Computed values

Task: estimate the DFT-r2SCAN result for ZnCdMg2O4 [P-4m2, No. 115] (biaxially strained by +3% in the (001) plane).
Answer: V/N 13.0 Å³ per atom

Experiment gives Ni0.5Pt0.5 (alloy, Fm-3m) a saturation moment per atom of 0.22 μB (average moment per atom).
Task: estimate the r2SCAN+SOC result for PtNi [I4/mmm, No. 139].
Answer: spin-only magnetisation 0.51 T

Q: What does rMGGAC give for Sb2Se2Te [R3m, No. 160] (+2.4% strain along [1-100], no Poisson relaxation)?
A: The calculated Eg^dir is 0.668 eV.

Task: estimate the DFT-r2SCAN result for α-AlLuB4.
Answer: bare Drude plasma energy 4.21 eV, minimum Drude plasma frequency over polarization directions 3.22 eV, position of the lowest plasmon resonance 19.78 eV, Q_LSP (−ε′/ε″) at 633 nm 0.08 and percentage of solar radiation absorbed by an opaque slab 45 %

Task: estimate the DFT-HSE06 result for FeMnLiO4 [Imma, No. 74].
Answer: max abs(m) in Fe atomic spheres 4.02 μB, max abs(m) in Mn atomic spheres 2.68 μB and max abs(m) in O atomic spheres 0.21 μB

Task: estimate the DFT-r2SCAN result for HfAmSrBaO6 [P-1, No. 2].
Answer: absolute difference between majority- and minority-spin VBM energies 1.51 eV and CBM offset between the two spin channels 1.85 eV

Task: estimate the DFT-r2SCAN result for scheelite-type NaTcO4 [I41/a].
Answer: max. polar LO freq. 966 cm-1

Q: What does HSE06+D3(BJ) give for InBiSb2S6 [Cm, No. 8] (pressurized to 2 GPa)?
A: The calculated Eg^dir is 1.373 eV.